| compound | symmetry | system | functional | remark | result | lab value |
|---|---|---|---|---|---|---|
| scheelite-type BaWO4 | I41/a | - | DSH | - | calculated electronic band gap 8.2 eV | - |
| Au5V(010) | Cmmm | terminated by 2 Au over VAu | r²SCAN | - | direction-averaged surface stress (tensile positive) 2.0 N/m | - |
| Ag2SnY2 | P4/mbm | - | r²SCAN | - | V_zz at the Y nucleus -6.03 ×10²¹ V/m²; Y quadrupolar asymmetry parameter η_Q 0.33; V_zz at the Ag nucleus -4.80 ×10²¹ V/m²; Ag quadrupolar asymmetry parameter η_Q 0.23; V_zz at the Sn nucleus 5.94 ×10²¹ V/m²; Sn quadrupolar asymmetry parameter η_Q 0.00 | - |
| GeSiTa | C2/c | - | r²SCAN | - | ΔE_f -0.3 eV per atom | - |
| Sb3ZnZr5 | P63/mcm | - | r²SCAN | - | R(450 nm) 43 %; R(550 nm) 51 %; R(633 nm) 54 %; R(650 nm) 54 % | - |
| Ga4SSeTe6Tl4 | Pm | - | LDA | - | density of states N(E) averaged over approximately E_F ± 0.4 eV 0.327 states/eV per atom | - |
| CdZnSeS | P3m1 | at 300 K | r²SCAN | - | median mean free path Λ of thermal energy carriers 130 nm; median group velocity of heat-carrying phonons 1.8 km s⁻¹; median heat-carrier lifetime 69 ps | - |
| As2BaSi | I-42d | for T = 600 K | r²SCAN+rVV10 | - | median mean free path Λ of thermal energy carriers 5.6 nm; median group velocity of heat-carrying phonons 2.0 km s⁻¹; median heat-carrier lifetime 3.2 ps | - |
| Ba2Pd | P42/mnm | wavelength: 633, thickness: 10 | PBEsol | - | smallest principal value of ħω_p 1.90 eV; second-highest principal plasma energy divided by the highest 0.99; reflectance at 633 nm 54 %; localized surface plasmon resonance quality factor −ε_1/ε_2 at 633 nm 0.56; perceptual lightness L* 72; a* 6 | - |
| C15H12Br2N2O3 | Cc | - | r²SCAN+rVV10 | - | C 2p orbital occupancy per atom 2.6; DOS-weighted average of E − E_VBM over occupied C 2p states -5.15 eV; H 1s orbital occupancy per atom 0.6; DOS-weighted average of E − E_VBM over occupied H 1s states -6.12 eV; O 2p orbital occupancy per atom 4.5; DOS-weighted average of E − E_VBM over occupied O 2p states -4.32 eV | - |
| Ge2Se4Tl | Cm | - | r²SCAN+rVV10 | - | V_zz at the Tl nucleus 15.0 ×10²¹ V/m²; Tl quadrupolar asymmetry parameter η_Q 0.72 | - |
| KBBF | R-3c | hole transport | HSE06 + spin-orbit coupling | - | thermoelectric power (TEP) at 900 K with doping of 1e+18 per cubic centimetre 822 uV/K; thermoelectric power (TEP) at 900 K with doping of 1e+19 per cubic centimetre 623 uV/K; thermoelectric power (TEP) at 900 K with doping of 1e+20 per cubic centimetre 425 uV/K; thermoelectric power (TEP) at 900 K with doping of 1e+21 per cubic centimetre 228 uV/K | - |
| Cu3K3S7Th2 | Cmcm | r2SCAN-optimized structure | an optimally tuned hybrid with spin-orbit coupling | - | calculated electronic band gap 2.8 eV | optical gap = 2.49 eV (at an unstated temperature, by optical spectroscopy) |
| Al7Ti2 | Fmmm | - | PBEsol | - | compression modulus 104 GPa | - |
| Ba2CuGe | R3m | - | r²SCAN+rVV10 | - | Cu quadrupolar asymmetry parameter η_Q 0.00; Ge quadrupolar asymmetry parameter η_Q 0.00 | - |
| largely disordered Ag3Y deposited on a-HfO2, with 7 O/nm² at the interface | - | - | r²SCAN | a learned potential made the glass | vacuum WF of the gate electrode with the dielectric removed 3.617 eV | - |
| double perovskite NdO6Sr2Ta | - | - | r²SCAN | - | Fröhlich polaron constant α of conduction electrons 2.70; polaron binding energy for electrons 187 meV; electron polaron effective mass 1.3 mₑ; mean LO phonon frequency ω_LO 67 meV | - |
| Mg3O4Zn | Pm-3m | -1% isotropic strain within the (001) plane | rigid-ion Morse (force field) | - | strain energy 2.025 meV/atom; ⟨σ_∥⟩ (tension positive) -3.538 GPa | - |
| InTe2Ti | R3m | - | r²SCAN+rVV10 | - | Ti NQCC (absolute value) 11.4 MHz; highest Ti NQR frequency 2.45 MHz | - |
| Ir4La2MgSi3 | P-4m2 | - | r²SCAN | - | bandgap calculated with spin–orbit coupling (SOC) 0.00 eV | - |
| Ca2CdO4Sr | Cmmm | - | HSE06 | - | valence band complexity factor N_v*K* from HSE06 5.1; HSE06 hole effective mass along the lightest direction 0.74 mₑ; m_h* in the heaviest direction (HSE06) 2.00 mₑ; min[E_VB1(k) − E_VB2(k)] for the top two valence bands near the VBM (HSE06) 0.03 eV; assured hole Fermi surface complexity factor (HSE06) 3.2; assured hole DOS mass m_dh calculated with the HSE06 hybrid functional 2.37 mₑ | - |
| CoFeMoPb | F-43m | - | HSE06 | doubtful | ΔE_f 0.6 eV per atom | - |
| Al2La4S | C2/m | - | r²SCAN | - | mean net atomic charge of La from Bader analysis 1.12 e; mean net atomic charge of Al from Bader analysis -1.46 e; mean net atomic charge of S from Bader analysis -1.55 e | - |
| La2O6SnZn | R-3 | - | r²SCAN | - | in-plane (ab) electron effective mass 0.65 mₑ; electron effective mass along c 0.43 mₑ | - |